Simulation summary

We ran DFT-r2SCAN on Ag₂GaAl₆ [Immm] and found that its incompressibility is 87 GPa.
When Zr6CO2 [P-31m] (on the lattice of Ti6CO2) is calculated with PET-MAD-S 1.6 (machine-learned potential), the incompressibility is 420 GPa.
We ran DFT-r2SCAN on RbBiO₃ [Pnma] and found that its incompressibility is 39 GPa.
We ran DFT-r2SCAN on Ba₂Ga₂SiO₇ [P2₁] and found that its incompressibility is 95 GPa.
We ran DFT-r2SCAN on potassium hydride [Fm-3m] and found that its incompressibility is 14 GPa. In experiments on KH (Fm-3m), the bulk modulus is 15.6 GPa (powder, high-pressure X-ray diffraction).
We ran DFT-r2SCAN on BeAl₃B₆O₁₃(OH)₃ [R3m] and found that its incompressibility is 220 GPa.
We ran r²SCAN+U on HfVO₄ [C2/m] and found that its incompressibility is 152 GPa.
When MgCd2SeSTe [Cm] is calculated with DFT-PBEsol, the incompressibility is 49 GPa.